First-principles data

crystal	space group	system	functional	remark	result	observed
Al₂Se₃ (aluminum selenide)	Cc	substitutional F on the Se site (F_Se), site 4a at 0.2 0.09 0.63	r2SCAN with HSE06 band edges	-	(0/1+) level relative to the valence band maximum 1.81 eV; donor ionization energy (0/1+) 1.08 eV; acceptor ionization energy (1-/0) 1.93 eV; (1-/0) level's depth below the conduction band minimum 0.96 eV	-
SrAu₂S₂ (strontium gold sulfide)	I4₁/amd	at 300 K	r2SCAN+rVV10	-	phononic part of the thermal conductivity for heat flow along the crystallographic a axis 2.1 W/mK; lattice thermal conductivity along the b axis 2.1 W/mK; lattice thermal conductivity along the c axis 1.4 W/mK	-
GaAl3N4	Pm	-	a calculation of effective masses (r2SCAN on HSE06's structure, without spin-orbit coupling)	-	absolute CBM offset between spin channels 0.00 eV; energy of the next band above the CBM at the same k-point, relative to the CBM 2.08 eV; minimum VB1–VB2 splitting over states near the VBM 0.00 eV; smallest principal effective mass of holes 1.08 m_e; hole effective mass in the heaviest direction 3.08 m_e; depth of the highest opposite-spin valence state below the valence band maximum 0.00 eV	-
TeSe₅	C2	substitutional Br on the Se site (Br_Se), site 4c at 0.11 0.61 0.34	r2SCAN+rVV10 with HSE06 band edges	-	(0/1+) level relative to the valence band maximum 0.71 eV; donor ionization energy (0/1+) 0.67 eV; acceptor ionization energy (1-/0) 0.85 eV; (1-/0) level's depth below the conduction band minimum 0.53 eV	-
TaSb3O8	P-1	-	r2SCAN+rVV10 with the gap of HSE06, with independent particles	-	thin-film extinction coefficient (k) at λ = 193 nm 1.28; thin-film refractive index (n) at λ = 193 nm 2.64	-
GeSbS	Pnna	at 300 K	r2SCAN+rVV10	-	κph 2.4 W/mK; lattice contribution to thermal conductivity in the isotopically pure limit 2.5 W/mK; lattice contribution to the thermal conductivity with 100 nm grains 1.4 W/mK; thermal diffusivity of the lattice 1.8 mm²/s; CV per unit volume 1.32 MJ/(m³ K); anharmonic phonon linewidth as a percentage of phonon frequency (weighted by heat capacity) 1.1	-
KCuPtS₃ (potassium copper platinum sulfide)	C2/m	-	r2SCAN	-	calculated density 5.14 g/cm3; energy above the lowest-energy combination of other phases 34 meV/atom; crystal binding energy relative to isolated atoms 3.89 eV atom⁻¹	-
ScHfZr2	R3m	-	r2SCAN	-	average Bader volume of Sc 16.5 Å^3; average Bader volume of Hf 23.1 Å^3; average Bader volume of Zr 26.7 Å^3	-
MnSiO₃	P2₁/c	-	optB88-vdW	-	bulk modulus B0 85 GPa	bulk modulus 102 GPa (clinopyroxene P21/c)
Mn-Ga compound Mn₃Ga	Fm3̄m	-	LDA	-	softest optical mode frequency at q = 0 (negative if unstable) 90.12 1/cm	-
Cu2HgGeS2Se2	C2	Bi substituting for Se, 1 in 8	r2SCAN	-	lattice constant a 12.24 Å; unit-cell parameter b 5.650 Å; unit-cell parameter c 5.687 Å; mean distance between the dopant and its 4 nearest neighbours 2.683 Å; relative change in volume per atom 1.865 %	-
InVO₄-V	-	-	r2SCAN	-	softest optical mode frequency at q = 0 (negative if unstable) 92.89 1/cm; one-third of the trace of the high-frequency dielectric tensor 6.139; isotropically averaged refractive index n(λ → ∞) 2.478	-
Li₄CrSnO₆ (lithium chromium tin oxide)	C2	-	r2SCAN + spin-orbit coupling	-	spin magnetization 0.21 T	-
TlSmSe2	R-3m	at 300 K	r2SCAN+rVV10	-	cubic force at classical thermal amplitudes (% of harmonic) 21; % of heat-carrying phonon scattering from 4ph processes 20; percentage contribution of tunneling to thermal conductivity 4	-
CuAu₂F₈ (copper gold fluoride)	P2₁/c	-	r2SCAN	-	mass-specific isochoric heat capacity at 298 K 0.376 J/(g K)	-
AgZnVO₄ (silver zinc vanadium oxide)	I4̄	substitutional F on the O site (F_O)	r2SCAN with HSE06 band edges	-	zero-phonon line energy E_ZPL for capture of a hole by the defect with charge 0 2.59 eV; E_rel (h⁺ capture at q = 0) 0.78 eV; ⟨ħω⟩ (h⁺ capture, initial q = 0) 78 meV; vertical emission energy for radiative hole capture by the 0 state 1.80 eV; emission linewidth at room temperature for hole capture by the 0 charge state 0.61 eV	-
Bi₂Te₃ (bismuth telluride)	R3̄c	-	PBEsol	-	mean atomic volume 37 Å3/atom	Bi2Te3 (R-3m): volume 33.87 Å³/atom (diffraction)
ZrOsAs (zirconium osmium arsenide)	P6̄2m	-	r2SCAN	-	N(EF) 0.70 per eV per atom	-
Y₂CuGe (yttrium copper germanide)	Amm2	-	r2SCAN	-	average interband contribution to Im(ε) in the 800–2500 nm range 24	-
SmErCr₂O₈ (samarium erbium chromium oxide)	F222	-	r2SCAN+U	4f levels left out	E_above_hull 7 meV/atom; calculated density 5.70 g/cm3; non-4f contribution to the total magnetic moment 2 μB per formula unit	-
NaLaRhH5	P4/nmm	-	r2SCAN	-	1s-projected electron count per H site in the occupied bands 1.2; mean energy of the filled hydrogen 1s states measured from the valence band edge -4.78 eV	-
SmI3O9	P2_1/c	Mg substituting for Sm	r2SCAN with HSE06 band edges	further charges may be stable; 4f levels left out	acceptor ionization energy (1-/0) 1.33 eV; (1-/0) level's depth below the conduction band minimum 3.66 eV	-
K₂NpS₃ (potassium neptunium sulfide)	C2/m	-	r2SCAN+rVV10	-	maximum spin moment within an atomic sphere 2.95 μB	-
Ca4GaAl	F-43m	-	r2SCAN	-	formation enthalpy -0.3 eV atom⁻¹	-
melt-quenched amorphous GeAsS (atomic ratio Ge:As:S = 14:26:60)	-	-	r2SCAN	a learned potential made the glass	static relative permittivity 8.16	-
Pd₅Ge (palladium germanide)	C2/m	(001) surface	r2SCAN	-	E_surf 1.5 J m⁻²	-
CaFe₂Si₂B	P4/mmm	-	r2SCAN	-	mean net atomic charge of Ca from Bader analysis 1.36 e; mean net atomic charge of Fe from Bader analysis 0.02 e; mean net atomic charge of Si from Bader analysis -0.40 e; mean net atomic charge of B from Bader analysis -0.61 e	-
KHoS2	R-3m	-	r2SCAN+rVV10	-	formation enthalpy -2.2 eV atom⁻¹	-
CaCrF₅ (calcium chromium fluoride)	C2/c	(001) surface, top layer half a plane of CaF, then F	r2SCAN+U	-	energy of filled surface states above the top of the valence band 0.40 eV; offset of the empty surface band minimum below the bulk CBM 0.74 eV; average surface stress (fxx + fyy)/2 (positive in tension) 0.1 N/m	-
Im-3m Nb(110) on I41/amd Mg2NF(001), fit 4	-	-	r2SCAN+rVV10 with HSE06 band edges	this method failed a lab check: a barrier's change between two metals on one substrate	n-type Schottky barrier height 1.21 eV; p-type Schottky barrier height 2.46 eV	-
zircon-type EuVO₄	-	-	vdW-DF-cx	-	mean atomic volume 14 Å3/atom	-
F-43m GaP(110) on Pnma GeSe(001)	-	-	r2SCAN+rVV10	-	work of separation W_sep 0.628 J m⁻²; minimum distance across the interface d_min 2.42 Å; interface dipole 0.623 eV	-